Ionization potential
- hydrogen: 1312 kJ/mol
- helium: 2372 kJ/mol
- lithium: 520 kJ/mol
- beryllium: 900 kJ/mol
- boron: 801 kJ/mol
- carbon: 1086 kJ/mol
- nitrogen: 1402 kJ/mol
- oxygen: 1314 kJ/mol
- fluorine: 1681 kJ/mol
- neon: 2081 kJ/mol